Crystal; Symmetry; System; Functional; Remark; Result; measured
InDy3C; Pm-3m, No. 221; -; r²SCAN; -; "ω_p 0.70 eV; v_F,rms 2.50 ×10⁵ m/s; ρ_0 × λ 271 ×10⁻¹⁶ Ω m²"; -
Cu9Ca2Sr; C2/m, No. 12; Fe_Cu (site 2 of 3), site fraction 1/27; GGA-PBEsol; -; "electronic density of states near the Fermi level (within about 0.4 eV) 0.500 states/eV per atom; spin polarization P close to the Fermi level -12.57 %; total spin moment per cell 2.406 μ_B; maximum site-projected spin moment 2.526 μ_B"; -
KH2PO3S; Cm, No. 8; -; r²SCAN; -; energy separation between the two highest valence bands 0.00 eV; -
SbS2; C2/m, No. 12; valence-band holes; HSE06+SOC; -; "thermopower S with 1e+18 carriers/cm³ at 600 K 712 μV K⁻¹; thermopower S with 1e+19 carriers/cm³ at 600 K 514 μV K⁻¹; thermopower S with 1e+20 carriers/cm³ at 600 K 322 μV K⁻¹; thermopower S with 1e+21 carriers/cm³ at 600 K 150 μV K⁻¹"; -
Cu2SrO2; I41/amd, No. 141; -; HSE; -; "lattice constant a 5.499 Å; lattice parameter c 9.790 Å"; a = 5.469, c = 9.826 Å (powder)
CuIr3Ba2Sb4; P-4m2, No. 115; -; r²SCAN; -; N(E_F) 0.50 per eV per atom; -
MgY6Si2S14; P3, No. 143; -; an optimally tuned hybrid (PBE-based); -; "tuned amount of Fock exchange in the short range 28.3 %; Wannier spread Ω of the orbital used for tuning 2.49 Å²"; -
Al6B2N2AsP5; P1, No. 1; -; GGA-PBEsol; doubtful: it relaxed to a cell whose proportions differ from the given one's by over 8%; alloy formation enthalpy from the Cm parent compounds Al3BNP3 and Al3BNAs3 -19.48 meV per atom; -
V3Nb2Cu15S20; P-42m, No. 111; -; r²SCAN; -; electron effective mass m* 3.10 m0; -
In7Mg12Ca2; P-3, No. 147; -; r²SCAN; -; "electric field gradient V_zz at Ca -0.58 ×10²¹ V/m²; asymmetry parameter of the electric field gradient at Ca 0.00; size of the Ca NMR quadrupolar coupling C_Q 0.575 MHz; highest Ca NQR frequency 0.123 MHz"; -
NiFeMn2; Pmm2, No. 25; external pressure of 2 GPa; LDA; -; wavenumber of the lowest-lying optical phonon at the Brillouin zone centre (negative if imaginary) 153.0 1/cm; -
CrKP2O7; P21/c, No. 14; -; r²SCAN+U shifted to the HSE06 gap; -; "static index of refraction (electronic only) 1.64; ε_inf 2.70; refractive index at 589 nm 1.66; long-wavelength Δn 0.022; Δn at 589 nm 0.025; Abbe number V_d 55"; -
Ti3Se3S; P63/m; -; r²SCAN; -; "average Bader charge of Ti 1.53 e; average Bader charge of Se -1.06 e; average Bader charge of S -1.41 e"; -
La6CaSe8; Fm-3m, No. 225; -; r²SCAN+rVV10; metallic, and in good metals electrons carry most of the heat; "ratio of bulk modulus to shear modulus 1.93; speed of sound (longitudinal) 4.42 km/s; transverse sound velocity 2.45 km/s; v_m 2.72 km/s; Debye characteristic temperature 262 K; minimum lattice thermal conductivity 0.54 W/(m·K)"; -
Tl2SiF6; Fm-3m, No. 225; -; HSE; relaxed again to a volume 11% larger than its try's; "HSE06 bulk modulus 19 GPa; shear modulus (HSE06) 5 GPa; elastic modulus E at the HSE06 level 14 GPa"; -
CaF2-type CoSi2; -; -; r²SCAN; -; "EPC constant λ 0.388; mean free path l_e of conduction electrons at 300 K 11.11 nm"; -
Al2SiS; I-42d, No. 122; -; GGA-PBEsol; -; "orientationally averaged effective hole mass (harmonic average) 0.582 m0; VRH shear modulus G 33.14 GPa; polycrystalline Young's modulus (Hill) 85.69 GPa; elastic constant C11 95.56 GPa; elastic constant C12 58.32 GPa"; -
OsScLi2O6; P21/c, No. 14; -; r²SCAN; -; "minimum osmium–oxygen bond distance d_min 1.87 Å; minimum lithium–oxygen bond distance d_min 1.98 Å; minimum scandium–oxygen bond distance d_min 2.07 Å"; -
beta-MnS; F-43m; -; vdW-DF3-opt2; -; lattice constant a 5.415 Å; a = 5.6 Å (β, cF8)
B2NP; Pmc21, No. 26; ε_biax = -3.6% in the (100) plane, all other strains zero; GFN1-xTB (tight binding); -; "strain energy per atom 50.79 meV per atom; average in-plane normal stress (+ tensile, − compressive) -27.80 GPa"; -
VPO4; Pnma, No. 62; -; HSE; -; calculated direct band gap 3.48 eV; -
TiCr7O12; P1, No. 1; -; r²SCAN+U; -; "band gap pressure coefficient -0.9 meV/GPa; calculated volume deformation potential of the band gap a_V 0.21 eV; d(log moment)/d(log volume) 0.31; bulk modulus under hydrostatic loading 228 GPa"; -
Cd2BeO3; Imm2, No. 44; -; HSE; -; longest O–neighbour distance in the first coordination sphere 1.820 Å; -
VSr2O4Cl; Pbcm, No. 57; -; r²SCAN; -; energy separation between the two highest valence bands 0.00 eV; -